NaNCO (R3m): theory against experiment

### Heat capacity at 300 K
| source | value | notes |
|---|---|---|
| PBEsol | 75.56 J/(K mol NaNCO) | calculated |
| lab | 86.6 J/(mol K) | heat capacity, 298 K |

### Formation energy
| source | value | notes |
|---|---|---|
| PBE | -0.953 eV/atom | calculated |
| r2SCAN | -1.044 eV/atom | calculated |
| SCAN | -1.09 eV/atom | calculated |
| vdW-DF-C09 | -1.091 eV/atom | calculated |
| MS2 | -0.913 eV/atom | calculated |
| SevenNet-0 (machine-learned potential) | -1.019 eV/atom | calculated |
| HSE06 | -0.988 eV/atom | calculated |
| WC | -0.951 eV/atom | calculated |
| PBEsol | -0.966 eV/atom | calculated |
| PBE0 | -0.962 eV/atom | calculated |
| LDA | -1.062 eV/atom | calculated |
| MACE-MPA-0 (machine-learned potential) | -1.084 eV/atom | calculated |
| RPA@r²SCAN | -1.033 eV/atom | calculated |
| vdW-DF2 | -1.234 eV/atom | calculated |
| lab | -405 kJ/mol, or -1.05 eV/atom | formation enthalpy, 298.15 K, critically evaluated thermochemical data |

### Volume
| source | value | notes |
|---|---|---|
| RPBE | 16.01 Å³/atom | calculated |
| r2SCAN | 13.79 Å³/atom | calculated |
| SevenNet-l3i5 (machine-learned potential) | 14.77 Å³/atom | calculated |
| r²SCAN+rVV10 | 13.38 Å³/atom | calculated |
| HSE06 | 14.48 Å³/atom | calculated |
| SevenNet-0 (machine-learned potential) | 14.73 Å³/atom | calculated |
| vdW-DF2 | 14.23 Å³/atom | calculated |
| PBEsol | 14.19 Å³/atom | calculated |
| PET-OMAD-S (machine-learned potential) | 14.3 Å³/atom | calculated |
| PBE0 | 14.46 Å³/atom | calculated |
| CHGNet 0.3.0 (machine-learned potential) | 14.67 Å³/atom | calculated |
| AM05 | 14.8 Å³/atom | calculated |
| LDA | 12.92 Å³/atom | calculated |
| PET-OMat-S (machine-learned potential) | 14.83 Å³/atom | calculated |
| lab | 13.93 Å³/atom | diffraction |

### Density
| source | value | notes |
|---|---|---|
| HSE06+D3 | 1.98 g/cm³ | calculated |
| optB86b-vdW | 1.92 g/cm³ | calculated |
| PBE | 1.81 g/cm³ | calculated |
| r2SCAN | 1.94 g/cm³ | calculated |
| r²SCAN+rVV10 | 1.99 g/cm³ | calculated |
| LDA | 2.086 g/cm³ | calculated |
| PBEsol | 1.902 g/cm³ | calculated |
| rev-vdW-DF2 | 1.91 g/cm³ | calculated |
| HSE06 | 1.862 g/cm³ | calculated |
| PBE0 | 1.87 g/cm³ | calculated |
| lab | 1.937 g/cm³ | F5_1 type |

### Lattice constant a
| source | value | notes |
|---|---|---|
| PBEsol | 3.608 Å | calculated |
| r2SCAN | 3.561 Å | calculated |
| PBE | 3.682 Å | calculated |
| LDA | 3.462 Å | calculated |
| HSE06 | 3.647 Å | calculated |
| lab | 3.576 Å | - |

### Lattice constant c
| source | value | notes |
|---|---|---|
| PBE | 15.19 Å | calculated |
| PBEsol | 15.1 Å | calculated |
| r2SCAN | 15.07 Å | calculated |
| LDA | 14.95 Å | calculated |
| HSE06 | 15.1 Å | calculated |
| lab | 15.1 Å | - |